r2SCAN gives Sc₅Ir₆Zn (Immm) an electronic density of states at the Fermi level N(EF) of 0.29 per eV per atom.
r2SCAN with HSE06 band edges predicts that F substituting for O in Ba₄Hf₃O₁₀ (I4/mmm) (site 4e at 0 0 0.21, in the growth that favours it most) has a defect formation energy E^f for a mid-gap Fermi level of -1.01 eV.
r2SCAN predicts that Rb3CdZn2F9 (P-3m1) has a mean Rb Bader volume of 22.7 Å³, a mean Cd Bader volume of 13.6 Å³, a mean Zn Bader volume of 8.5 Å³ and a mean F Bader volume of 13.8 Å³.
r2SCAN+U predicts that CoO (cobaltous oxide) (P4₂/mmc) has a computed band gap of 0.58 eV.
PBEsol predicts that ordered Hg₀.₈Cd₀.₂Se₀.₄Te₀.₆ (Imm2) (+1% biaxial strain in the (010) plane) (remark: without LO-TO splitting) has a highest optical phonon frequency at Γ of 166 cm⁻¹.
HSE06 gives CaAgZn2F8 (I-4m2) a computed band gap of 2.57 eV.
MACE-MPA-0 (machine-learned potential) predicts that KSrMg₄ (F4̄3m) has a lowest Γ-point phonon frequency excluding acoustic modes (imaginary reported as negative) of 89.82 cm⁻¹.
PBEsol gives Ni₃O₄ (Cmmm) (remark: not the ground state; doubtful) a D(E) averaged from about 0.4 eV below to about 0.4 eV above EF of 0.789 states/eV per atom.
r2SCAN gives Na₂YInO₄ (P2/m) an electric field gradient Vzz at Y of 6.76 ×10²¹ V/m², an EFG asymmetry parameter η at the Y site of 0.06, an electric field gradient Vzz at In of 4.28 ×10²¹ V/m², an EFG asymmetry parameter η at the In site of 0.28, an In NQCC (absolute value) of 79.9 MHz and a maximum indium nuclear quadrupole resonance (NQR) frequency of 13.2 MHz.
HISS predicts that WPt₂Co (Cmmm) has a magnetic moment per atom of 0.61 Bohr magnetons per atom.
r2SCAN+rVV10 shifted to the HSE06 gap gives BaIn₂P₂ (P6₃/mmc) a computed offset of the absorption onset above the band gap of 0.28 eV, an absorption threshold for vertical transitions at α = 10 μm⁻¹ of 2.20 eV, a direct-transition absorption coefficient α(589 nm) of 5.4 per μm and an ideal solar conversion efficiency of a 0.5 micron thick PV cell without phonon-assisted absorption of 20.7 %.
r2SCAN+U gives Sr₃CoTi₂O₉ (P3̄m1) a m*_DOS (electrons) of 2.7 m₀, an effective density of states in the conduction band at 300 K of 1.1e+20 per cm³, a gap to the next-higher conduction band in the same spin channel of 0.03 eV, an effective mass (holes) of 1.9 m₀, an effective hole mass for density of states calculations of 4.6 m₀ and an effective density of states at the valence band edge at 300 K of 2.4e+20 per cm³.
r2SCAN+rVV10 gives LaZrTe₃ (C2/m) a cell volume per atom of 31.1 A^3/atom.
r2SCAN predicts that Sr₂AuAl₇ (P4mm) (remark: metallic, and in good metals electrons carry most of the heat) has a K/G of 1.65, a longitudinal sound velocity vL of 5.28 km/s, a vt of 3.06 km/s, a vm of 3.40 km/s, a Debye temperature (ΘD) of 363 K and a minimum lattice contribution to the thermal conductivity of 0.82 W m⁻¹ K⁻¹.
When LuFeO3 (Pnma) is measured, the optical gap is 2.06 eV (taking the gap as direct, at an unstated temperature, from a Tauc plot of absorbance, on a powder). r2SCAN+U with independent particles and HSE06's gap, where absorption reaches 1 per μm predicts that orthorhombic LuFeO3 (Pnma) (on the r2SCAN+U structure) has a computed opt. band gap of 3.72 eV.
r2SCAN+U gives NiPtIrO6 (P-31c) (at 600 K) a frequency at which the normalised accumulated lattice thermal conductivity for 100 nm crystallites reaches 50% of 89 cm⁻¹ and a frequency at which the normalised accumulated lattice thermal conductivity for 100 nm crystallites reaches 90% of 191 cm⁻¹.
PBEsol gives ScAsS₄ (I4̄) an orientationally averaged effective hole mass (harmonic average) of 1.032 m₀.
r2SCAN gives Ca₂CuSn₆ (Amm2) a second-order elastic constant C44 of 25.7 GPa, a second-order elastic constant C55 of 22.2 GPa and a second-order elastic constant C66 of 38.5 GPa.
PET-OMAD-S (machine-learned potential) predicts that ordered Ge₀.₆Sn₀.₄Se₀.₈Te₀.₂ (R3m) has a K0 of 41 GPa.
r2SCAN+rVV10 gives Cs₂Mg₂InCl₇ (I4/mmm) a barycentre of the filled part of the Cl 3p band referenced to the valence band edge Ev of -2.02 eV.
r2SCAN+rVV10 gives the Pd(111)/HgCdO₂(100) interface a closest atomic contact across the interface of 2.09 Å and a dipole potential step across the interface of 0.50 eV.
r2SCAN+rVV10 gives K₃Ag₂Br₇ (I4/mmm) a lightness (L*) of 33, a CIELAB a* of 31, a CIE b* of 28 and a CIELAB chroma C* of 42.
r2SCAN + SOC predicts that VPt6In (P4/mmm) has a MAE/V of 2.83 MJ/m³ and a magneto-crystalline anisotropy energy E_MCA of 2.2 meV per magnetic atom.
r2SCAN predicts that YbCo₂Si₂ (I4/mmm) has a mean atoms-in-molecules (AIM) charge on Yb of 1.49 e, a mean atoms-in-molecules (AIM) charge on Co of -0.63 e and a mean atoms-in-molecules (AIM) charge on Si of -0.11 e.